Simulation summary

- delafossite LaCuO₂: PET-OMAD-S (machine-learned potential) (remark: without LO-TO splitting) highest-frequency Γ mode without LO–TO splitting 626 cm⁻¹; vs lab value: highest zone-centre phonon = 652 cm⁻¹ (3-layer polytype, powder, Raman)
- hexagonal YGa₂ in P6/mmm, no. 191, in the unit cell of YSi₂: LDA (remark: without LO-TO splitting) highest-frequency Γ mode without LO–TO splitting 317 cm⁻¹
- orthorhombic cesium diiodobromide (CsI₂Br) in Pnma, no. 62: r2SCAN+rVV10 (remark: without LO-TO splitting) highest-frequency Γ mode without LO–TO splitting 166 cm⁻¹
- rock-salt lanthanum monoarsenide: GGA-PBEsol (remark: without LO-TO splitting) highest-frequency Γ mode without LO–TO splitting 128 cm⁻¹
- cristobalite-type BPO4 in I-4, +1.5% biaxial strain in the (100) plane: GGA-PBEsol (remark: without LO-TO splitting) highest-frequency Γ mode without LO–TO splitting 1100 cm⁻¹
- hexagonal RuVN₂ in P6̄m2, no. 187: r²SCAN (remark: without LO-TO splitting) highest-frequency Γ mode without LO–TO splitting 615 cm⁻¹
- tetragonal Sc₂AlN₃ in I4/mmm, no. 139: GGA-PBEsol (remark: without LO-TO splitting) highest-frequency Γ mode without LO–TO splitting 710 cm⁻¹
- trigonal CdBi₂O₆ in P3̄1m, no. 162: PET-OMat-S (machine-learned potential) (remark: without LO-TO splitting) highest-frequency Γ mode without LO–TO splitting 534 cm⁻¹
- CsCl-type ruthenium monoaluminide: GGA-PBE (remark: without LO-TO splitting) highest-frequency Γ mode without LO–TO splitting 309 cm⁻¹
- tetragonal thorium(IV) selenide (ThSe₂) in P4/n, no. 85: r²SCAN (remark: without LO-TO splitting) highest-frequency Γ mode without LO–TO splitting 203 cm⁻¹
- quartz (silicon(IV) oxide) in P3₁21, no. 152: GGA-PBEsol (remark: without LO-TO splitting) highest-frequency Γ mode without LO–TO splitting 1140 cm⁻¹; vs lab value: highest zone-centre phonon = 1157 cm⁻¹ (1.5 K, infrared reflectivity fit)
- B3 aluminum monophosphide: GGA-PBEsol (remark: without LO-TO splitting) highest-frequency Γ mode without LO–TO splitting 434 cm⁻¹; vs lab value: zone-centre TO phonon = 54.6 meV, or 440 cm⁻¹ (300 K)